Experimental results

composition	cell volume V (experimental)
Hg3Th (Ni3Sn type, P63/mmc, 8 atoms per cell)	191.5 Å³, or 23.94 Å³ per atom
PH6SN3 (Pbca, Z = 8, diffraction)	931.1 Å³, or 10.58 Å³ per atom
Na3NbHO2F7 (Pbcn, Z = 8, diffraction)	1415 Å³, or 12.64 Å³ per atom
Ca3SiO (Pnma, 20 atoms per cell, diffraction)	419.5 Å³, or 20.98 Å³ per atom
CdIn2Te4 (thiogallate, I-4, Z = 2)	477.4 Å³, or 34.10 Å³ per atom
C12H10AgN3O5 (C2, 62 atoms per cell, 100 K, diffraction)	646.6 Å³, or 10.43 Å³ per atom
Na2CuP2O7 (C2/c, 48 atoms per cell, diffraction)	612.8 Å³, or 12.77 Å³ per atom
Bi3Se4 (rhombohedral, related to tetradymite, R-3m, Z = 3, hexagonal axes, electron diffraction)	627.6 Å³, or 29.88 Å³ per atom
K3Ga13 (Cmcm, Z = 8, diffraction)	2953 Å³, or 23.07 Å³ per atom
CuNdO2 (delafossite, R-3m, hexagonal axes, 12 atoms per cell)	203.9 Å³, or 16.99 Å³ per atom
ErPO4 (I41/amd, 24 atoms per cell, diffraction)	281.5 Å³, or 11.73 Å³ per atom
Nb3Ge (β-W, Pm-3n, 8 atoms per cell, arc-melted, annealed)	138.5 Å³, or 17.32 Å³ per atom